DFT results

According to PET-MAD-S 1.6 (machine-learned potential), cubic HfCu3S4 (P-43m) has a mean atomic volume of 21.2 A^3/atom. According to MACE-MPA-0 (machine-learned potential), orthorhombic NbAu2Ga (Cmmm) has a mean atomic volume of 17.2 A^3/atom. According to DFT (r2SCAN), Sr2HfO4 (Pbam) has a mean atomic volume of 14.8 A^3/atom. At the PET-OMAD-S (machine-learned potential) level, Pb2AuI7 (P-1) shows a mean atomic volume of 38.0 A^3/atom. According to DFT (r2SCAN), hexagonal Mn3Sn2Ge (P6/mmm) has a mean atomic volume of 18.0 A^3/atom. At the hybrid DFT (HSE06) level, orthorhombic BaTiOF4 (Pca2_1) shows a mean atomic volume of 15.6 A^3/atom. When BaTiOF4 (Pbcm) is measured, the volume is 14.02 Å³/atom (diffraction). At the HSEsol level, tetragonal Ta2VO6 (P4_2/mnm) shows a mean atomic volume of 11.3 A^3/atom. As measured, Ta2VO6 (P42/mnm) has a volume of 11.05 Å³/atom (diffraction). According to DFT (r2SCAN), TaOsSb (F-43m) has a mean atomic volume of 19.8 A^3/atom. According to DFT (r2SCAN), tetragonal Mg2Ni4ZnGe3 (P-4m2) has a mean atomic volume of 14.6 A^3/atom. At the DFT (r2SCAN) level, Au3Be4 (I4/mmm) shows a mean atomic volume of 12.2 A^3/atom. At the r2SCAN+rVV10 level, trigonal LiCdSBr (P3m1) shows a mean atomic volume of 25.0 A^3/atom. At the HSE06+D3(BJ) level, R-Nb2O5 (C2/m) shows a mean atomic volume of 13.7 A^3/atom. Experimentally, Nb2O5 (C2/m) has a volume of 14.64 Å³/atom (diffraction). According to DFT (r2SCAN), YMg7 (I4/mmm) has a mean atomic volume of 24.0 A^3/atom. At the hybrid DFT (HSE06) level, hexagonal zinc telluride (P6_3mc) shows a mean atomic volume of 29.0 A^3/atom. Experimentally, it has a volume of 27.59 Å³/atom (diffraction). At the DFT (r2SCAN) level, tetragonal Cu2AuAl (I4/mmm) shows a mean atomic volume of 13.6 A^3/atom. At the HSE06+D3 level, triclinic C10H14MgN4O8 (P-1) (biaxially strained by +1.5% in the (001) plane) shows a mean atomic volume of 9.4 A^3/atom. Experimentally, unstrained C10H14MgN4O8 (P-1) has a volume of 9.69 Å³/atom (293 K, diffraction). At the DFT (r2SCAN) level, Y5Mo2O12 (C2/m) shows a mean atomic volume of 13.2 A^3/atom. Measurements on Y5Mo2O12 (C2/m) find a volume of 13.10 Å³/atom (diffraction). At the DFT (PBEsol) level, orthorhombic MoWBC2 (Imm2) ((3+3) SL) shows a mean atomic volume of 9.2 A^3/atom. At the r2SCAN+rVV10 level, trigonal Cu7Te2 (P-3m1) (non-spin-polarized) shows a mean atomic volume of 16.1 A^3/atom. According to DFT (r2SCAN), Mn2IrGa (I-4m2) has a mean atomic volume of 13.9 A^3/atom. According to DFT (PBEsol), EuGe2-type barium silicide (uniaxial [11-20] strain of -1.6%) has a mean atomic volume of 24.5 A^3/atom. Experiment gives unstrained BaSi2 (P-3m1) a volume of 25.20 Å³/atom (diffraction). According to DFT (r2SCAN), BaInO (Pmma) has a mean atomic volume of 23.1 A^3/atom. According to DFT (r2SCAN), a random solid solution of In0.367Al0.633N (P6_3mc) has a mean atomic volume of 12.1 A^3/atom. At the r2SCAN+rVV10 level, triclinic C22H26F6N6O8PtS2 (P-1) shows a mean atomic volume of 9.9 A^3/atom.